Computed values

Dy3Ni6Al2 (Im-3m, #229)
functional: r2SCAN
free-carrier plasma frequency: 2.23 eV
rms electron group velocity at E_F: 2.33 ×10⁵ m/s
ρλ: 26.3 ×10⁻¹⁶ Ω m²

Co3Ni2Cu5 (P3m1, #156), iron substitutional on copper (Fe_Cu) (site 1 of 5), dopant: Fe, 5%
functional: PBEsol
electronic density of states near the Fermi level (within about 0.4 eV): 0.822 states/eV per atom
degree of spin polarisation around E_F: -53.88 %
total magnetization of the cell: 26.26 Bohr magnetons
maximum spin magnetic moment on a single atom: 2.542 Bohr magnetons

SrPt2GaGe (P4/nmm)
functional: r2SCAN
free-carrier plasma frequency: 4.87 eV
rms electron group velocity at E_F: 5.71 ×10⁵ m/s
ρλ: 12.3 ×10⁻¹⁶ Ω m²
plasma frequency along the direction where it is lowest: 3.75 eV
Drude plasma energy (maximum over directions): 5.34 eV
electrical resistivity times electron mean free path (ρ·λ) for transport along the best axis: 10.1 ×10⁻¹⁶ Ω m²

Ti4O5 (I4/m, #87), (001)-oriented surface, outermost layer Ti4O5, subsurface Ti4O5
functional: r2SCAN
work function φ: 2.01 eV

Hf3Ti3Ir2 (R32, #155)
functional: HISS
computed energy band gap: 0.00 eV

Ga4Bi3As (R3m, #160)
functional: r2SCAN+rVV10
remark: metallic, and in good metals electrons carry most of the heat
B/G: 1.85
compressional wave velocity: 3.50 km s⁻¹
v_t: 1.96 km s⁻¹
Debye velocity: 2.18 km s⁻¹
θ_D: 211 K
minimal lattice thermal conductivity (k_min): 0.43 W/(m·K)

Sc6Sb2P (P-62m)
functional: r2SCAN
imaginary part of the dielectric constant due to interband transitions at 3 eV: 11
imaginary part of the dielectric constant due to interband transitions at 5 eV: 11

Cs3ClF2 (P-3m1)
functional: r2SCAN+rVV10
principal EFG component V_zz at the Cl site: 1.02 ×10²¹ V/m²
Cl quadrupolar asymmetry parameter η_Q: 0.00
Cl NQCC (absolute value): 2.01 MHz
highest NQR transition frequency for Cl: 1.00 MHz
principal EFG component V_zz at the F site: -0.017 ×10²¹ V/m²
F quadrupolar asymmetry parameter η_Q: 0.00

SrCaS6 (C2)
functional: r2SCAN
electron effective mass along [010]: 0.66 m₀
electron effective mass at 11° from the a axis: 1.0 m₀
conduction-band effective mass at 11° from the normal to the (001) plane: 2.1 m₀

Zr2ZnN (P6_3/mmc, #194)
functional: r2SCAN
4d orbital population per Zr atom (occupied states): 2.9
normalized first moment of the occupied Zr 4d projected density of states about E_F: -2.40 eV
3d orbital population per Zn atom (occupied states): 9.9
normalized first moment of the occupied Zn 3d projected density of states about E_F: -6.80 eV
2p orbital population per N atom (occupied states): 4.1
normalized first moment of the occupied N 2p projected density of states about E_F: -5.16 eV

Y3Mg2Cu7 (R-3m)
functional: r2SCAN
unscreened free-carrier plasma energy ħω_p: 4.27 eV
ħω of the lowest plasmon: 12.40 eV
−Re(ε)/Im(ε) at a wavelength of 633 nm: 0.85
solar absorptance at zero transmittance: 32 %
visible light transmission (VLT) through a 10 nm film: 38 %
hyperbolic bandwidth: 0.00 eV

Li4CrOsO6 (C2, #5)
functional: r2SCAN+SOC
m_orb(Cr) for M ∥ b: -0.026 Bohr magnetons

La4CoZn3 (P4/mmm)
functional: r2SCAN
compression modulus: 50 GPa

La6PdSe5 (C2/m, #12)
functional: r2SCAN+rVV10
4p orbital population per Se atom (occupied states): 4.4
normalized first moment of the occupied Se 4p projected density of states about E_F: -4.29 eV

Fr2TeO2F4 (C2/m, #12)
functional: r2SCAN shifted to the HSE06 gap
optical absorption edge at 1 μm⁻¹ (direct transitions only): 5.45 eV
computed absorption onset energy minus bandgap: 0.52 eV
optical absorption edge at 10 μm⁻¹ (direct transitions only): 6.06 eV
α_direct at λ = 589 nm: 0.00 per μm
theoretical maximum power conversion efficiency of a 0.5 μm thick solar cell from direct absorption: 0.0 %

Zn2MnN3 (Cmc2_1, #36)
functional: HSE06
computed direct band gap: 1.57 eV

pyrite-type ZnSe2
functional: r2SCAN
clamped-ion dielectric permittivity ε(∞): 10.2
ionic dielectric constant: 10.7
n: 3.20
linear birefringence: 0.000
below-bandgap Fresnel reflectance: 0.274
electronic polarizability: 11.3 Å³ per formula unit

BaPt2Zn2 (I4/mmm, #139), at a pressure of 3 GPa
functional: HISS
remark: without LO-TO splitting
maximum zone-center phonon frequency (no LO-TO splitting): 177 cm-1

BaIn2O4 (P2_1/m, #11), potassium substitutional on barium (K_Ba)
functional: DD-RSH-CAM
remark: further charges may be stable
E(-/0) - E_VBM: 1.68 eV
E_CBM - E(-/0): 3.34 eV

hexagonal Fe3Sn, -1.2% equibiaxial strain in (0001)
functional: HSE06
electronic density of states near the Fermi level (within about 0.2 eV): 0.324 states/eV per atom
degree of spin polarisation around E_F: -24.39 %
maximum spin magnetic moment on a single atom: 3.047 Bohr magnetons
strain energy: 1.162 meV per atom
mean in-plane stress σ_∥ (positive = tensile): -1.207 GPa
measured: unstrained Fe3Sn (P63/mmc): ordered moment = 2.2 μB (for Fe, saturation magnetisation)

Ca6RuN5 (Cmcm, #63)
functional: r2SCAN shifted to the HSE06 gap
computed absorption onset energy minus bandgap: 0.00 eV
optical absorption edge at 10 μm⁻¹ (direct transitions only): 3.27 eV
α_direct at λ = 589 nm: 6.2 per μm
theoretical maximum power conversion efficiency of a 0.5 μm thick solar cell from direct absorption: 30.1 %

CoFeBrCl4 (C2/m)
functional: r2SCAN+U+rVV10
minimum iron–chlorine bond distance d_min: 2.14 angstrom
minimum cobalt–chlorine bond distance d_min: 2.38 angstrom
minimum cobalt–bromine bond distance d_min: 2.40 angstrom

Cs3Tl3CdCl8 (R-3m)
functional: HSE06
computed direct band gap: 4.60 eV
computed E_g^SOC: 4.35 eV
computed SOC-corrected minimum direct gap: 4.35 eV

AuGe4 (Ccce), +1.2% biaxial strain in the (010) plane
functional: PBEsol
average volume per atom: 18.8 A^3/atom